Within HSE06 + SOC, In2GaAlTe4 (space group C2) is found to have an undoped electrical conductivity over relaxation time at 600 K of 0.017 ×10¹⁸ per Ω m s and an undoped electrical conductivity over relaxation time at 900 K of 0.31 ×10¹⁸ per Ω m s.
4H SiC (10-10) covered by fcc Rh (100) was studied in r2SCAN+rVV10 with HSE06 band edges (remark: this method failed a lab check: a barrier's change between two metals on one substrate), where its electron Schottky barrier equals 2.01 eV and its hole Schottky barrier equals 1.13 eV.
Within r2SCAN+U, ZnMoO4 (space group P-1) is found to have a volume per atom of 14 Å3/atom. In the lab, it shows a volume of 14.27 Å³/atom (diffraction).
IrNb (space group P4/mmm) (+1.6% biaxial strain in the (110) plane) was studied in vdW-DF-cx, where its density of states within about 0.2 eV of the Fermi energy equals 0.857 states/eV per atom, its Fermi velocity averaged over the Fermi surface equals 6.056 10⁵ m/s, its energy relative to the unstrained structure equals 7.062 meV per atom and its average in-plane stress (σ_xx + σ_yy)/2 (tensile > 0) equals 4.228 GPa.
ScGaTeO6 (space group P-31c) (at 300 K) was studied in DFT (r2SCAN), where its lattice contribution to the thermal conductivity parallel to a equals 12 W/m·K, its lattice thermal conductivity along the b axis equals 12 W/m·K and its c-axis phonon thermal conductivity k_ph equals 9.6 W/m·K.
Pd2K3H4 (space group Cmcm) was studied in DFT (r2SCAN), where its 400–700 nm absorption cross section per volume of a sphere in water in the small-particle limit equals 29 μm²/μm³ and its 700–1350 nm absorption cross section per volume of a sphere in water in the small-particle limit equals 8.4 μm²/μm³.
Ag6ZnGa (space group P-6m2) was studied in DFT (r2SCAN) (remark: doubtful: the k-mesh, or the interpolation on it, may be too coarse), where its density of states within about 0.2 eV of the Fermi energy equals 0.283 states/eV per atom.
Hf2CoNi6 (space group C2/m) was studied in DFT (r2SCAN), where its ρ × λ (worst axis) equals 14.2 ×10⁻¹⁶ Ω m² and its degree of transport spin polarisation equals 11 %.
Ti3Si4C7 (space group R3m) was studied in SevenNet-0 (machine-learned potential), where its lowest optical-branch frequency at the BZ center (negative for an imaginary mode) equals 45.21 cm-1.
C6H10N3O11P2Tb (space group C2/c) was studied in r2SCAN+rVV10, where its volume per atom equals 10 Å3/atom. Experimentally, it has a volume of 10.50 Å³/atom (103 K, diffraction).
AgAlSe2 (silver aluminium diselenide) (space group P3m1) (+1.5% uniaxial strain along [1-100], other dimensions held) was studied in DFT (r2SCAN), where its energy relative to the unstrained structure equals 1.549 meV per atom and its uniaxial normal stress (compression negative) equals 1.512 GPa.
BaGa4O7 (space group Pmn21) (at 600 K) was studied in DFT (r2SCAN), where its 50% thermal conductivity accumulation frequency at 100 nm grain size equals 69 cm-1 and its 90% thermal conductivity accumulation frequency at 100 nm grain size equals 366 cm-1.